First-principles data

Within DFT-LDA, ZnYScAl (F-43m) is found to have a mean atomic volume of 19.8 Å3/atom.
La2YPd9 (P4/mmm) was studied in r²SCAN, where its La-site Vzz equals -0.75 ×10²¹ V/m², its EFG asymmetry parameter η at the La site equals 0.00, its La quadrupolar coupling constant CQ (absolute value) equals 3.72 MHz and its highest zero-field quadrupole resonance frequency of the La nuclei equals 0.797 MHz.
Hg2Ge2P3Sb (C2) was studied in GGA-PBEsol, where its mean atomic volume equals 24.1 Å3/atom.
KLiAgF6 (C2) was studied in r²SCAN, where its energy above hull (E_hull) equals 37 meV/atom, its E_coh per atom equals 3.15 eV per atom and its mass per unit volume equals 3.19 g/cc.
Sc3BBi (Cmmm) was studied in r²SCAN, where its plasma energy ħω_p equals 2.14 eV, its rms band velocity at the Fermi level equals 2.77 ×10⁵ m/s, its figure of merit ρ0λ equals 32.5 ×10⁻¹⁶ Ω m², its lowest free-carrier plasma energy equals 1.94 eV, its ωp,max equals 2.43 eV and its ρλ product along the best axis equals 24.8 ×10⁻¹⁶ Ω m².
Within r²SCAN+rVV10, Ni2In3(0001) on a HfMo2(100) substrate is found to have a work per unit area to separate the interface into two free surfaces of 3.53 J/m2, a shortest film–substrate distance of 2.34 Å and a contact potential across the interface of 0.568 eV.
A freestanding sheet of Mn2SSe2 (two layers, parallel, Se over Se) was studied in r²SCAN+rVV10+SOC, where its DOS near EF (about ±0.2 eV) equals 0.265 states/eV per atom, its maximum local spin moment equals 3.999 Bohr magnetons and its max. abs. orbital moment on a single atom equals 0.014 Bohr magnetons.
K2TeOF4 (Cmcm) was studied in r²SCAN, where its F-site Vzz equals 8.79 ×10²¹ V/m² and its EFG asymmetry parameter η at the F site equals 0.37.
BaLaCu2O5 (P4/mmm) was studied in r²SCAN, where its copper 3d occupation number per atom equals 9.1, its occupied Cu 3d band centre relative to EF equals -3.16 eV, its oxygen 2p occupation number per atom equals 5.0 and its occupied O 2p band centre relative to EF equals -2.65 eV.
CuAu4Zn7 (P-1) was studied in r²SCAN, where its density of states at the Fermi level with spin-orbit coupling equals 0.22 per eV per atom.
melt-quenched amorphous Sb22Se78 was studied in r²SCAN+rVV10 (remark: a learned potential made the glass), where its mass density ρm equals 4.804 g/cc and its formation energy equals -0.0469 eV per atom.
Sb4Ta2O11 (P-1) (-1.5% biaxial strain in the (001) plane) was studied in r²SCAN, where its directionally averaged hole effective mass (harmonic mean) equals 2.517 m0, its E_strained − E_unstrained equals 4.069 meV/atom and its mean in-plane stress σ∥ (positive = tensile) equals -2.744 GPa.
Within mBEEF, Lu3Al (Pm-3m) is found to have a DOS near EF (about ±0.2 eV) of 0.805 states/eV per atom and a mean Fermi speed of 4.235 10⁵ m/s.
Mg-site In (In_Mg) in pyrite-type MgF2 was studied in the study of a defect (r²SCAN, along one configuration coordinate), where its defect emission linewidth (FWHM) at T = 300 K equals 0.92 eV and its Huang-Rhys factor of the defect equals 39.7.
Within r²SCAN+rVV10, Ba2RhAuN (P4/mmm) is found to have a plasma energy ħω_p of 4.37 eV, an rms band velocity at the Fermi level of 6.75 ×10⁵ m/s, a figure of merit ρ0λ of 17.9 ×10⁻¹⁶ Ω m², a lowest free-carrier plasma energy of 3.30 eV, an ωp,max of 5.96 eV and a ρλ product along the best axis of 10.4 ×10⁻¹⁶ Ω m².
CaSnO3 (Cmcm) (+2% uniaxial strain along [100]) was studied in r²SCAN, where its mean atomic volume equals 12.3 Å3/atom. In experiments on unstrained CaSnO3 (Pm-3m), the volume is 10.97 Å³/atom (diffraction).
Ta6W2Mo (C2/m) was studied in r²SCAN, where its C44 equals 64.1 GPa, its C55 equals 76.2 GPa, its C66 equals 74.3 GPa, its C15 equals -3.5 GPa, its C25 equals -5.0 GPa and its C35 equals -2.8 GPa.
Within r²SCAN, Co4ZnAl5 (P4/mmm) is found to have a C11 of 242 GPa, a C12 of 114 GPa, a C13 of 111 GPa, a C33 of 222 GPa, a C44 of 129 GPa and a C66 of 139 GPa.
Within HSE, MnFe3Se4 (P-42m) (remark: doubtful) is found to have a calculated band gap of 2.17 eV.
C2H5Cl3O (Pca21) was studied in r²SCAN+rVV10, where its high-frequency edge of the phonon DOS equals 3282 cm⁻¹, its ωLO,max at Γ equals 3282 cm⁻¹, its mean phonon frequency equals 983 cm⁻¹, its first-moment Debye temperature equals 1885 K, its largest phonon band gap equals 1468 cm⁻¹ and its zero-point vibrational energy (ZPVE) equals 182.7 meV/atom.
Within r²SCAN, the 119Sn Mössbauer spectrum of RbNa3SnO4 (I41/a) is found to have a Sn Mössbauer isomer shift with respect to CaSnO3 or SnO2 of 0.62 mm/s, a quadrupole splitting (QS) at the Sn site of -0.35 mm/s, a Sn-site Vzz of 3.92 ×10²¹ V/m² and an EFG asymmetry parameter η at the Sn site of 0.67.
Cu2AsO5 (Cmcm) was studied in r²SCAN, where its electron effective mass equals 3.00 m0.
Within HISS, Mo3HfCN3 (P4mm) is found to have a DOS near EF (about ±0.2 eV) of 0.458 states/eV per atom.
Ag5(PO4)Te (P4/nmm) was studied in HSE06 + spin-orbit coupling, where its equilibrium electron-hole pair density of the undoped crystal at 900 K equals 1.3e+16 cm⁻³.